Computed values

Compound	Symmetry	Functional	Electronic band gap at the r2SCAN+SOC level [eV]	measured
C10H8N2O2S	P-1	r2SCAN with spin–orbit coupling	2.68	-
gold niobium sulfide (AuNbS3)	P21/m	r2SCAN with spin–orbit coupling	0.17	-
indium tin telluride (In2Sn2Te5)	C2/m	r2SCAN with spin–orbit coupling	0.12	-
intermetallic Rb3AlBi2	Ibam	r2SCAN with spin–orbit coupling	0.24	-
β-SbO2	C2/c	r2SCAN with spin–orbit coupling	2.81	SbO2 (Pna21): band gap = 3.26 eV (powder, UV-vis absorption at room temperature)
RbCaSbBr6	P312	r2SCAN with spin–orbit coupling	2.98	-
LaHgO2Br	P21/m	r2SCAN with spin–orbit coupling	2.95	-
RbNaLi6Si2O8	C2/m	r2SCAN with spin–orbit coupling	5.62	-
AcAgSeS	R-3m	r2SCAN with spin–orbit coupling	1.82	-
RaPb2P2	R-3m	r2SCAN with spin–orbit coupling	0.08	-
potassium sodium lead fluoride (KNaPb2F6)	P21/c	r2SCAN with spin–orbit coupling	3.90	-
RbSb3Se5	Pnma	r2SCAN with spin–orbit coupling	0.86	-
barium strontium cadmium fluoride (BaSrCd2F8)	I-4	r2SCAN with spin–orbit coupling	5.14	-
ZrSe2Br2	P-1	r2SCAN with spin–orbit coupling	1.45	-
Tl4SnSe4	P21/c	r2SCAN with spin–orbit coupling	1.29	band gap = 1.5 eV
barium lanthanum bismuth oxide (Ba2LaBiO6)	Fm-3m	r2SCAN with spin–orbit coupling	2.86	Ba2LaBiO6 (monoclinic double perovskite, C2/m): optical gap = 1.77 eV (powder, diffuse reflectance)